Task: estimate the PBEsol result for tetragonal BeTe (beryllium telluride) (space group P42/mnm) (+2% uniaxial strain along [110]).
Answer: energy relative to the unstrained cell 1.601 meV/atom and uniaxial stress, positive in tension 1.131 GPa

Q: What does r2SCAN give for monoclinic Ba6Ga3O (space group P21)?
A: The formation energy is -0.80 eV/atom.

Task: estimate the r2SCAN result for cubic Au3LaO12Sc4 (space group Im-3).
Answer: electron Frohlich coupling 2.26, electron polaron binding 140 meV, electron polaron mass 2.1 m_e, hole Frohlich coupling 2.72, hole polaron binding 170 meV and hole polaron mass 3.5 m_e

Q: What does r2SCAN give for orthorhombic Rh2Sb2TaY (space group Pmn21)?
A: The mean Bader charge (Y) is 1.67 e, the mean Bader charge (Ta) is 1.46 e, the mean Bader charge (Rh) is -1.23 e and the mean Bader charge (Sb) is -0.34 e.

Task: estimate the r2SCAN result for a dilute solid solution of bismuth in hexagonal CoGaZr (space group P-62m) (remark: it replaces Ga).
Answer: heat of solution at saturation 0.78 eV and change of volume 10.6 Å³ per solute atom

Task: estimate the r2SCAN+rVV10 result for trigonal Ca10Li2S18Si4Sr5 (space group P3m1).
Answer: magnetic moment 0.00 μB/atom

Task: estimate the r2SCAN result for orthorhombic Ca2Ga4Y (space group Immm).
Answer: elastic constant (C11) 74.9 GPa, elastic constant (C12) 26.5 GPa, elastic constant (C13) 32.1 GPa, elastic constant (C22) 133 GPa, elastic constant (C23) 30.8 GPa and elastic constant (C33) 97.2 GPa

Q: What does r2SCAN give for tetragonal GaPd9Sn2 (space group I4mm)?
A: The shear modulus is 48.6 GPa, the Young's modulus is 133 GPa, the Poisson ratio is 0.37, the density is 11.2 g/cm³, the hydrostatic bulk modulus is 169 GPa and the universal anisotropy index is 0.54.

Task: estimate the r2SCAN result for hexagonal As2Ba2CuNi (space group P-6m2).
Answer: volume 24.5 Å³/atom

Q: What does r2SCAN give for tetragonal GaHfPtRh (space group I-4m2)?
A: The field gradient Vzz (Ga) is 2.29 ×10²¹ V/m², the field gradient's asymmetry (Ga) is 0.00, the quadrupole coupling size (Ga) is 9.48 MHz and the highest NQR line (Ga) is 4.74 MHz.

Task: estimate the r2SCAN+rVV10 result for orthorhombic H2O5S (space group Pbca).
Answer: volume 10.2 Å³/atom

Task: estimate the r2SCAN result for PuZrN2Te (space group P21/m).
Answer: calculated band gap 0.00 eV

Task: estimate the HSE06 result for monoclinic CoLi4O6Sn (space group C2).
Answer: calculated band gap 3.16 eV

Task: estimate the r2SCAN result for monoclinic F10Hf2Sr (space group C2/c).
Answer: strongest infrared line 454 cm-1, strongest infrared line's intensity 572 km/mol, total infrared intensity 3623 km/mol and highest polar longitudinal frequency 627 cm-1

Q: What does HSE06+D3(BJ) give for triclinic NOSe2 (space group P-1)?
A: The calculated smallest direct gap is 2.138 eV.

Q: What does r2SCAN give for NiAlS2 (space group I212121)?
A: The formation energy is -0.86 eV/atom.

Q: What does r2SCAN+rVV10 give for the (100) facet of orthorhombic Ba5Sb4 (space group Cmce) (top layer Sb, then 2 Ba, from the bulk band edges)?
A: The surface electron affinity is 3.86 eV.

Q: What does r2SCAN give for tetragonal CaGa2Y (space group P4/mmm)?
A: The absorption of a small sphere in water (400 to 700 nm) is 13 μm²/μm³ and the absorption of a small sphere in water (700 to 1350 nm) is 6.0 μm²/μm³.

Q: What does r2SCAN+rVV10 give for triclinic C14H12O2S2 (space group P-1)?
A: The volume is 9.7 Å³/atom.

Task: estimate the DD-r2SCANH result for a lead atom occupying an aluminum lattice site in monoclinic AlInN4Y2 (space group Pm) (1 in 4) (remark: doubtful).
Answer: calculated widest gap near the Fermi level 0.805 eV

Q: What does HSEsol give for tetragonal Ca4GeMn4Sn3 (space group I4mm) (on the lattice of Sr4Mn4Sn3Ge)?
A: The magnetic moment is 1.60 μB/atom.

Q: What does r2SCAN give for Ra3GaO5 (space group I4/mcm)?
A: The magnetic moment is 0.11 μB/atom.

Task: estimate the HSEsol result for DyVO4 (space group I41/amd) (remark: 4f levels left out).
Answer: calculated band gap 4.58 eV
In the lab, DyVO4 (I41/amd) shows a band gap of 3.65 eV (powder, diffuse reflectance).

Task: estimate the r2SCAN result for monoclinic AuO2Sr (space group C2/m) (at 300 K).
Answer: lattice thermal conductivity (a) 8.8 W/(m K), lattice thermal conductivity (b) 4.7 W/(m K) and lattice thermal conductivity (c) 5.0 W/(m K)